w-BN (#186) by DFT-PBEsol -> average volume per atom 5.9 Å3/atom; vs observed: BN (F-43m): volume 5.91 Å³/atom (diffraction)
TiTa (#65), (100) face, 9.7 Å film by EAM (force field) -> surface energy σ 1.93 J m⁻²
Nb4C3Si (P63/mmc), -1% uniaxial strain along [0001] by DFT-PBE -> calculated E$_{g}$ 0.00 eV
LiV$_{2}$F$_{6}$ (#149) by r2SCAN+U -> E$_{f}$ -3.15 eV per atom
Mg$_{9}$Se$_{8}$I$_{2}$ (#164) by r2SCAN+rVV10 (remark: without LO-TO splitting) -> highest Γ-point phonon frequency 373 cm⁻¹
BiSn2Se2I3 (Cmc21) by r2SCAN+rVV10 -> calculated direct band gap 1.31 eV
cubic CsSnI3 (Pm-3m) by DFT-HSE06 -> calculated direct band gap 0.66 eV
Na$_{3}$MnScO$_{3}$F$_{2}$ (#156) by r2SCAN+U -> net magnetization μ₀M with unconstrained spin directions 0.00 T, net moment per magnetic atom from an unconstrained noncollinear calculation 0.00 Bohr magnetons
K2IF (P4/mmm) by DFT-PBEsol -> ρ 2.693 g/cm3, mean NN distance 3.256 angstrom, average distance from I to its 6 nearest neighbors 3.257 angstrom, average distance from F to its 6 nearest neighbors 3.257 angstrom
Pb3ZrTi2O9 (Pmm2) by DFT-HSE06 -> calculated E$_{g}$ 3.39 eV
CoNiSi4 (R-3m) by DFT-PBEsol -> E$_{f}$ -0.56 eV per atom
Li8MnO6 (R-3) by DFT-r2SCAN -> maximum local magnetic moment 2.57 Bohr magnetons, μ$_{0M}$ 0.00 T, energy of the lowest non-ferromagnetic order relative to the ferromagnetic state -1 meV per magnetic atom
GaTeCl (#58) by DFT-HSE06 -> calculated E$_{g}$ 2.91 eV
RbBaNiO$_{3}$ (#11) by DFT-HSE06 -> calculated direct band gap 3.24 eV, ρ 4.84 g/cm3
ScCrC$_{2}$ (#194) by DFT-PBE -> incompressibility 211 GPa
TmPt$_{2}$B (#180) by r2SCAN, Reuss's bound at 300 K -> r2SCAN Reuss-averaged bulk modulus at 300 K 173.1 GPa
GaIn$_{2}$P$_{3}$ (#119) by DFT-PBEsol -> lowest q = 0 optical phonon frequency ν$_{opt}$ (minus sign if imaginary) 61.57 cm⁻¹, lattice thermal conductivity at 300 K, averaged over x, y and z 36.82 W/mK, lattice thermal conductivity perpendicular to the c axis at 300 K 41.59 W/mK, mean phonon thermal conductivity κ$_{ph}$ at 300 K, excluding phonon-isotope scattering 37.67 W/mK
PaBO$_{4}$ (#141) by an independent-particle absorption spectrum (r2SCAN, shifted to HSE06's gap) -> α at λ = 589 nm 0.00 per μm, birefringence value (Δn) at λ = 589 nm 0.063, calculated absorption onset offset E$_{onset}$ − E$_{g}$ 0.16 eV
Ti (#191), +1% uniaxial strain along [1-100], other dimensions held by DFT-PBEsol -> mean density of states in a window of roughly ±0.2 eV centred on E$_{F}$ 0.954 states/eV per atom, mean Fermi velocity ⟨v$_{F}$⟩ 2.241 10⁵ m/s, Drude ħω_p (rms average over x, y and z) 3.133 eV, product of resistivity and electron mean free path, averaged over directions 14.92 10⁻¹⁶ Ω m², E$_{strain}$ 1.029 meV atom⁻¹, applied uniaxial stress (σ > 0 for tension) 2.024 GPa; vs observed: unstrained Ti (P63/mmc): plasma energy 2.52 eV (Drude fit by eye to infrared optical constants)
SrWSe$_{4}$ (#88) by DFT-PBEsol (remark: without LO-TO splitting) -> highest Γ-point phonon frequency 314 cm⁻¹
HgGaCl$_{4}$ (#2) by DFT-HSE06 -> calculated direct band gap 4.06 eV
RuCoSi (#216) by vdW-DF-cx -> mean density of states in a window of roughly ±0.2 eV centred on E$_{F}$ 0.978 states/eV per atom, mean Fermi velocity ⟨v$_{F}$⟩ 2.257 10⁵ m/s, spin polarization near the Fermi level -0.19 %, largest local spin magnetic moment μ$_{spin}$ 0.853 Bohr magnetons
LiCaBO$_{3}$ (#176) by DFT-r2SCAN -> ρ 2.57 g/cm3, cohesive energy E$_{c}$ 5.90 eV per atom
Ge, doped with 10^20.45 cm⁻³ Ga, grown at 700 °C with 10^−4 bar of hydrogen, annealed at 600 °C by HSE (25% exact exchange in Si, 33% in Ge) defect energies in mass action (remark: in holes, at the solubility limit) -> log10 doping limit (cm⁻³) 20.56
2H delafossite AgAlO$_{2}$ by DFT-PBEsol -> lowest q = 0 optical phonon frequency ν$_{opt}$ (minus sign if imaginary) 50.87 cm⁻¹, lattice thermal conductivity at 300 K, averaged over x, y and z 40.41 W/mK, lattice thermal conductivity perpendicular to the c axis at 300 K 43.58 W/mK, lattice thermal conductivity parallel to c (300 K) 34.07 W/mK, mean phonon thermal conductivity κ$_{ph}$ at 300 K, excluding phonon-isotope scattering 40.90 W/mK
CsAu$_{3}$Se$_{2}$ (#164) by DFT-r2SCAN -> m$_{h}$* (harmonic average over directions) 0.589 m₀
SiSe$_{2}$ (#154) by PET-OMAD-S (machine-learned potential) -> average volume per atom 24.7 Å3/atom; vs observed: SiSe2 (Ibam): volume 28.28 Å³/atom (diffraction)
SnSi$_{5}$ (#119) by PET-MAD-S 1.6 (machine-learned potential) -> lowest q = 0 optical phonon frequency ν$_{opt}$ (minus sign if imaginary) 96.23 cm⁻¹
Fe$_{7}$RhN (#123) by DFT-r2SCAN -> maximum local magnetic moment 3.15 Bohr magnetons, μ$_{0M}$ 2.35 T, abs(P(E$_{F}$)) 29 %, energy of the lowest non-ferromagnetic order relative to the ferromagnetic state 6 meV per magnetic atom
SrLu$_{2}$Al$_{2}$O$_{7}$ (#46) by DFT-HSE06 -> calculated E$_{g}$ 5.74 eV
V$_{2}$B$_{2}$C (#166) by DFT-r2SCAN -> average volume per atom 8.3 Å3/atom
Be$_{4}$CrF$_{11}$ (#53) by r2SCAN+U+rVV10 (remark: the magnetic order is undecided) -> magnetic moment per atom 0.19 μB/atom